formula	unit cell volume (lab-measured) [Å³]
RbPb2Br5 (I4/mcm, Z = 4, diffraction)	1030
Ba2ZnWO6 (Fm-3m, 40 atoms per cell, experimental value quoted from Iwakura et al.)	536
HoH9C5N2O8 (C2, 50 atoms per cell, 293 K, diffraction)	497
Zn3B2O6 (C2/c, 88 atoms per cell, diffraction)	982
SrNb6O16 (Amm2, 46 atoms per cell, powder X-ray diffraction)	596
HfMo2 (Fd-3m, 24 atoms per cell, diffraction)	435
Cu2Se (antifluorite, Fm-3m, Z = 4, cubic phase stable above 120 C)	196
ErAgGe (P-62m, 9 atoms per cell, diffraction)	180
Nd2GeB2O8 (Pbcn, 52 atoms per cell, 293 K, diffraction)	581
C16H12Cl2HgN4O2 (P-1, Z = 1, 85 K, diffraction)	417
Ti2Be17 (Th2Ni17 type, P63/mmc, 38 atoms per cell)	342
Ca7Ge6 (Pnma, Z = 4, diffraction)	1340
CsCl (CsCl structure, Pm-3m, Z = 1)	69
Mn2As (C38 type, P4/nmm, 6 atoms per cell)	89
NdN (Fm-3m, 8 atoms per cell, diffraction)	135
CaBe2N2 (I4/mcm, Z = 4, diffraction)	213
Y5Os4Ge10 (Sc5Co4Si10 type, P4/mbm, Z = 2)	727
PrCdNi4 (F-43m, 24 atoms per cell, X-ray diffraction)	362
NpSe2O6 (P21/c, 36 atoms per cell, 296 K, diffraction)	520
MgO (NaCl type, Fm-3m, Z = 4, 273 K, regression of lattice parameter data, value at 0 C)	75
PbMoO4 (wulfenite, I41/a, 24 atoms per cell)	358
Al4SiC4 (hexagonal, P63mc, 18 atoms per cell, X-ray diffraction)	202
KZn13 (NaZn13 type, Fm-3c, 112 atoms per cell)	1900
Bi2CuO4 (P4/ncc, Z = 4, 295 K, X-ray powder diffraction)	420